Computed values

| Crystal | Symmetry | Case | Functional | Remark | Result | experimental value |
|---|---|---|---|---|---|---|
| SrCdInGa2 | I-4m2 | - | r2SCAN | - | Ga 4s PDOS per atom integrated over occupied states 1.2; EF-referenced center of mass of the occupied Ga 4s partial DOS -6.70 eV; Ga 4p PDOS per atom integrated over occupied states 2.8; EF-referenced center of mass of the occupied Ga 4p partial DOS -2.70 eV | - |
| h-LuMnO3 | P63cm | - | PBE | - | calculated Eg (direct) 0.59 eV | LuMnO3 (P63cm): smallest direct gap 1.5 eV (film, direct Tauc plot) |
| RuRhGa2 | Fm-3m | 99Ru Mössbauer resonance | r2SCAN | - | Ru isomer shift δ (vs. Ru metal) -0.64 mm/s; Mössbauer quadrupole coupling of ruthenium 0.00 mm/s | - |
| CsCl-type TiRu | - | +6.75% shear strain between [001] and [110] | r2SCAN | - | lowest Γ-point phonon frequency excluding acoustic modes (imaginary reported as negative) 211.2 cm-1 | - |
| PaSc3Tc3 | R3m | - | r2SCAN | - | interband imaginary permittivity ε″ at 3 eV 23; interband imaginary permittivity ε″ at 5 eV 11 | - |
| Mn5B6 | Cmmm | - | r2SCAN | - | magnetization M 1.03 Bohr magnetons per atom | - |
| ZnSe | Fm-3m | +2% biaxial strain in the (001) plane | HSE03 | - | calculated E_gap 0.00 eV | unstrained ZnSe (cubic, F-43m): band gap 2.67 eV (300 K) |
| K3GdSb2O6 | P-3m1 | - | HSE06 | - | calculated Eg (direct) 4.23 eV; calculated fundamental gap including spin–orbit effects 3.77 eV | - |
| YAl(BO3)2 | R-3 | (10-14) facet | r2SCAN | - | E_vac − E_VBM 6.80 eV | - |
| Ta2C/AlGaN2(000-1) Schottky junction | - | - | r²SCAN with HSE06 band edges | this method failed its lab check | Ec − EF at the interface 1.57 eV; EF − Ev at the interface 2.61 eV | - |
| K4Bi2O5 | P-1 | - | r2SCAN | - | electron band mass 1.80 m₀ | - |
| Hf2Zn3Ga3 | Pmmm | - | r2SCAN | - | Ga 4p PDOS per atom integrated over occupied states 2.5; EF-referenced center of mass of the occupied Ga 4p partial DOS -3.72 eV | - |
| TaFe5 | F-43m | - | r2SCAN | - | unscreened intraband plasma energy 3.94 eV; position of the lowest plasmon resonance 9.53 eV; plasmonic FOM (−Re ε/Im ε) at 633 nm 0.02; solar absorptance αs (opaque) 40 %; visible light transmission (VLT) through a 10 nm film 17 %; interband ε2 averaged over 800–2500 nm 42 | - |
| Si2CGe | P3m1 | - | r2SCAN | - | lowest Γ-point phonon frequency excluding acoustic modes (imaginary reported as negative) 60.73 cm-1 | - |
| cinnabar (HgS) | - | - | r²SCAN + spin-orbit coupling | - | S (undoped, 900 K) -564 μV/K | - |
| V5O9 | P1 | - | r²SCAN+U | - | single-crystal elastic constant C11 329 GPa; single-crystal elastic constant C12 146 GPa; single-crystal elastic constant C13 135 GPa; single-crystal elastic constant C22 353 GPa; single-crystal elastic constant C23 118 GPa; single-crystal elastic constant C33 341 GPa | - |
| Nd3Ru4Ge13 | Pm-3n | - | r2SCAN | - | atomic volume 18.8 A^3/atom | - |
| KV(CO3)2 | P-1 | - | r²SCAN+U shifted to the HSE06 gap | - | long-wavelength refractive index 1.70; optical dielectric constant 2.88; n at 589 nm 1.72; double refraction at long wavelengths 0.248; birefringence at 589 nm 0.274; Abbe number 34 | - |
| AgSnO(AsO4) | C2/c | point defect V_Sn, in equilibrium with the phases into which the crystal would decompose | r²SCAN with HSE06 band edges | - | charge-state +1 formation energy (EF at the VB maximum) 5.13 eV; charge-state -1 formation energy (EF at the VB maximum) 5.73 eV; charge-state -2 formation energy (EF at the VB maximum) 6.14 eV | - |
| CuPtGaO4 | Imma | free holes | HSE06 + spin-orbit coupling | - | 300 K Seebeck coefficient when doped to 1e+18 carriers per cubic centimeter 706 μV/K; 300 K Seebeck coefficient when doped to 1e+19 carriers per cubic centimeter 508 μV/K; 300 K Seebeck coefficient when doped to 1e+20 carriers per cubic centimeter 314 μV/K; 300 K Seebeck coefficient when doped to 1e+21 carriers per cubic centimeter 148 μV/K | - |
| RaSrBiFeO6 | F-43m | - | r²SCAN+U | - | electron band mass 0.25 m₀ | - |
| BaCa2S3 | Immm | - | PET-OMAD-S (machine-learned potential) | - | compression modulus 46 GPa | - |
| V3PdN | Pm-3m | - | PET-OMAD-S (machine-learned potential) | - | isotropic shear modulus μ (Hill approximation) 77.39 GPa; E_VRH 208.9 GPa; stiffness matrix element C11 399.4 GPa; stiffness matrix element C12 148.6 GPa; stiffness matrix element C44 55.44 GPa; Poisson's ratio νH in the Hill approximation 0.350 | - |
| Y3Pt3InSn2 | Amm2 | - | r2SCAN | - | G-modulus 52.2 GPa; E-modulus 136 GPa; Poisson's ratio 0.31; crystal density 10.3 g cm⁻³; hydrostatic bulk modulus 116 GPa; universal anisotropy factor AU 0.75 | - |
| Zr5Ge2As2 | Cmce | - | r2SCAN | - | average QTAIM charge of Zr 1.35 e; average QTAIM charge of Ge -1.63 e; average QTAIM charge of As -1.74 e | - |
| Nb3N2 | Immm | - | HSE06 | - | atomic volume 12.2 A^3/atom | - |
| LaMg4Pt2 | P42/mnm | - | r2SCAN | - | partial DOS of La 5d states at EF per eV and La atom 1.23; partial DOS of La 4f states at EF per eV and La atom 0.093; partial DOS of Pt 5d states at EF per eV and Pt atom 0.15 | - |
| monoclinic HfO2 | P21/c | Ti on Hf's site next to Y on Hf's site | HSE06 | - | association energy (Ti_Hf^0 + Y_Hf^0 ⇌ (Ti_Hf-Y_Hf)^0, positive if bound) 0.38 eV; association energy (Ti_Hf^0 + Y_Hf^-1 ⇌ (Ti_Hf-Y_Hf)^-1, positive if bound) 0.19 eV; association energy (Ti_Hf^-1 + Y_Hf^-1 ⇌ (Ti_Hf-Y_Hf)^-2, positive if bound) -0.14 eV; association energy (Ti_Hf^-2 + Y_Hf^-1 ⇌ (Ti_Hf-Y_Hf)^-3, positive if bound) -0.37 eV | - |
| inverse spinel CuFe2O4 | Imma | at 600 K | r²SCAN+U | - | lattice thermal conductivity along the a axis within a single 100 nm grain 5.6 W m-1 K-1; lattice thermal conductivity κL of an individual 100 nm crystallite along the b axis 6.3 W m-1 K-1; κL along c in a single 100 nm grain 3.3 W m-1 K-1 | - |
| V2Cu3Ir3 | P-6m2 | - | PET-MAD-S 1.6 (machine-learned potential) | - | stiffness matrix element C44 83.40 GPa; Poisson's ratio νH in the Hill approximation 0.293; polycrystalline longitudinal elastic wave velocity vl 5.200 km s⁻¹; polycrystalline transverse sound velocity 2.814 km s⁻¹; ΘD (elastic) 397.0 K | - |
| Ca2BiInS5 | Cmc21 | at 2 GPa | HSE06 | - | a-axis length 3.928 Å; cell parameter along the b axis 17.18 Å; cell length c 12.10 Å; crystal density 4.589 g cm⁻³; average nearest-neighbor distance 2.613 Å; shortest S–X distance (X in the first shell) 2.382 Å | - |
| BaPd2S4 | P21/m | - | r²SCAN + spin-orbit coupling | - | bandgap (r2SCAN, SOC included) 1.07 eV | - |